DFT results

Compound, Space group, System, Method, Result, lab value
chalcopyrite AgGaSe2, I-42d, on the r2SCAN structure, r2SCANh, calculated minimum direct band gap 1.41 eV, "band gap 1.76 eV (powder, room-temperature reflectance)"
K2 Mg1 S6 Sn2, C2/m, -, DFT-HSE06, calculated minimum direct band gap 3.01 eV; calculated Eg (with SOC) 2.72 eV; calculated smallest direct gap including spin–orbit coupling (SOC) 3.01 eV, -
La2 O7 Si2, P1, -, DFT-HSE06, calculated minimum direct band gap 6.18 eV; calculated Eg (with SOC) 6.16 eV, -
Ag3 Te4 Ti1 Tl1, P-43m, -, DFT-HSE06, calculated minimum direct band gap 2.17 eV; calculated Eg (with SOC) 1.57 eV; calculated smallest direct gap including spin–orbit coupling (SOC) 1.95 eV, -
Al2 Ba1 Se2 Te2, Cccm, -, DFT-HSE06, calculated minimum direct band gap 3.38 eV, -
Ag1 Hg2 In1 Se4, I-42m, -, DFT-HSE06, calculated minimum direct band gap 0.36 eV; calculated Eg (with SOC) 0.27 eV; calculated smallest direct gap including spin–orbit coupling (SOC) 0.27 eV, -
C2 Cl6, Pnma, -, DFT-HSE06, calculated minimum direct band gap 6.07 eV; calculated Eg (with SOC) 6.05 eV, -
B2 CsCl, -, on the r2SCAN+rVV10 structure, HSE06 with spin-orbit coupling, calculated minimum direct band gap 6.58 eV, "band gap 8.3 eV (CsCl type, mostly low-temperature values)"